Computed values

r2SCAN meta-GGA predicts that monoclinic GeAs in C2/m has a volume of 24.9 Å³/atom.
r2SCAN+rVV10 predicts that rhombohedral In₃SeS₃ in R3m has a volume of 22.9 Å³/atom.
PET-MAD-S 1.6 (machine-learned potential) gives orthorhombic Au₂Cs₂I₅Br in Fmm2 a volume of 40.4 Å³/atom.
HSE06 hybrid DFT predicts that NiCuAg2 in C2/m (remark: doubtful: the cell isn't fully relaxed) has a volume of 15.1 Å³/atom.
r2SCAN meta-GGA gives Mg6Fe23 in Fm-3m a volume of 13.7 Å³/atom.
r2SCAN meta-GGA gives rhombohedral In₄AuIr₂ in R-3m a volume of 21.4 Å³/atom.
MACE-MPA-0+D3(BJ) (machine-learned potential) predicts that BiSBr in P3m1 has a volume of 30.2 Å³/atom. As measured, BiSBr (Pnma) has a volume of 26.00 Å³/atom (diffraction).
HSE06 hybrid DFT predicts that rhombohedral CuLi₄Br₅ in R3m (uniaxial strain ε = +2% along [11-20]) has a volume of 24.8 Å³/atom.
r2SCAN meta-GGA predicts that Hf7Ta2C6Te3 in P63/mcm has a volume of 15.4 Å³/atom.
PET-OMat-S (machine-learned potential) predicts that hexagonal ZnSc₆S₂ in P-6 has a volume of 19.1 Å³/atom.
r2SCAN+U predicts that rhombohedral MoF₃ in R-3c has a volume of 14.2 Å³/atom. In the lab, MoF3 (R-3c) shows a volume of 14.10 Å³/atom (diffraction).
r2SCAN meta-GGA predicts that orthorhombic W₄O₁₄P in P2₁2₁2₁ has a volume of 13.7 Å³/atom. As measured, it has a volume of 13.56 Å³/atom (diffraction).
DFT-LDA predicts that Mg5Li in P-62m has a volume of 21.0 Å³/atom.
r2SCAN meta-GGA gives orthorhombic AuCu₂Pt in Pmmm a volume of 14.0 Å³/atom.
DFT-LDA predicts that monoclinic Ge₄SSe₂Te in P2/m (at 6 gigapascals) has a volume of 20.1 Å³/atom.
r2SCAN meta-GGA gives rhombohedral AuLi₅B₆C₆ in R-3m a volume of 8.0 Å³/atom.
rev-vdW-DF2 predicts that alpha-N in Pa-3 (uniaxial strain ε = -2.4% along [110]) has a volume of 20.8 Å³/atom.
DFT (PBEsol) predicts that cubic Sn₃As₄ in P-43m (at 2 gigapascals) has a volume of 25.9 Å³/atom.
DFT (PBEsol) predicts that cubic MgBa₃Te₄ in Pm-3m has a volume of 38.9 Å³/atom.
r2SCAN meta-GGA predicts that CaGaSb2 in Pbam has a volume of 29.4 Å³/atom.
r2SCAN meta-GGA predicts that BaCdZnP2 in P3m1 has a volume of 24.1 Å³/atom.
HSE06 hybrid DFT gives hexagonal LiI in P6₃mc a volume of 32.8 Å³/atom. Experiment gives LiI (Fm-3m) a volume of 27.00 Å³/atom (diffraction).
PET-OMat-S (machine-learned potential) predicts that tetragonal PtPdTm₂Sb₂ in P-4m2 has a volume of 23.5 Å³/atom.
r2SCAN meta-GGA gives tetragonal Fe₅Te₄ in P4mm a volume of 22.8 Å³/atom.